Computed values

crystal, space group, case, method, remark, result, measured
Fe2VGa, P4/mmm, -, r2SCAN, -, field gradient Vzz (Fe) -1.45 ×10²¹ V/m²; field gradient's asymmetry (Fe) 0.69; field gradient Vzz (V) -2.51 ×10²¹ V/m²; field gradient's asymmetry (V) 0.72; quadrupole coupling size (V) 3.16 MHz; highest NQR line (V) 0.639 MHz, -
Ta2MnAl3, No. 194, -, r2SCAN + SOC, -, magnetic anisotropy constant -10.9 MJ/m³; magnetic anisotropy energy -6.2 meV per magnetic atom, -
Eu11Zn6As12, No. 12, -, r2SCAN+rVV10, -, states at the Fermi level per eV per atom of its element (Eu 5d) 0.096; states at the Fermi level per eV per atom of its element (Eu 4f) 0.37; states at the Fermi level per eV per atom of its element (Zn 3d) 0.002; states at the Fermi level per eV per atom of its element (As 4s) 0.006; states at the Fermi level per eV per atom of its element (As 4p) 0.064, -
PtCuAu, Cmcm, -, r2SCAN, -, interband ε2 (3 eV) 10; interband ε2 (5 eV) 5.6, -
Na4InSbO6, No. 5, -, r2SCAN, -, electron mass (at 2° from the normal to the ab plane) 0.40 m_e; electron mass (across that direction) 0.35 m_e, -
ordered InAs0.75P0.25, No. 215, "phosphorus on the arsenic site, defect formation energy minimized over growth conditions", r2SCAN+rVV10 with HSE06 band edges, -, formation energy with Fermi level at valence band top (charge 0) -0.01 eV, -
Ba2CaAs2, No. 14, -, r2SCAN+rVV10, -, elastic constant (C46) 1.3 GPa, -
tetragonal AlInP2(100) [zincblende (110)]/tetragonal Mg2NF(001), -, -, r2SCAN+rVV10, -, work of separation 0.731 J/m²; shortest distance across 1.92 Å; interface dipole 2.28 eV, -
Ag3PO4, No. 218, -, r2SCAN, -, largest electrons' part of the Pockels coefficient 2.38 pm/V; refractive index 2.026, "refractive index 1.975 (powder, at 589 nm, grain immersion in index oils)"
SrCaSn(PO4)2, P21/m, -, r2SCAN, -, shear modulus 15.6 GPa; Young's modulus 41.4 GPa; Poisson ratio 0.32; density 3.86 g/cm³; hydrostatic bulk modulus 31.5 GPa; universal anisotropy index 8.5, -
TiTa2Cr, No. 123, -, r2SCAN, -, mean Bader basin volume (Ti) 11.7 Å³; mean Bader basin volume (Ta) 19.7 Å³; mean Bader basin volume (Cr) 13.5 Å³, -
SrPdAgGe2, I-4m2, -, r2SCAN+D3(BJ), -, density of states within about 0.4 eV of the Fermi level 0.416 states/eV per atom, -
SrTiO3, No. 167, lithium dopant on a strontium site, HSE06, "By its imaginary polar vibration the perfect crystal would distort at 0 K, and these numbers are for the undistorted form", transition level above valence band (+1/-1) 0.66 eV; transition level below conduction band (+1/-1) 2.74 eV, -
VCoRuZn, No. 216, -, r2SCAN, -, elastic constant (C11) 306 GPa; elastic constant (C12) 160 GPa; elastic constant (C44) 116 GPa, -
V6PtIn, No. 200, -, r2SCAN, -, "electrons per atom (filled shells, V 3d) 4.0; band centre from the Fermi level (filled shells, V 3d) -1.56 eV; electrons per atom (filled shells, Pt 5d) 8.8; band centre from the Fermi level (filled shells, Pt 5d) -4.59 eV; electrons per atom (filled shells, In 5s) 1.2; band centre from the Fermi level (filled shells, In 5s) -6.95 eV", -
CaAg3In2, No. 63, -, r2SCAN, -, field gradient Vzz (Ca) 1.15 ×10²¹ V/m²; field gradient's asymmetry (Ca) 0.19; quadrupole coupling size (Ca) 1.13 MHz; highest NQR line (Ca) 0.242 MHz; field gradient Vzz (In) -7.12 ×10²¹ V/m²; field gradient's asymmetry (In) 0.94, -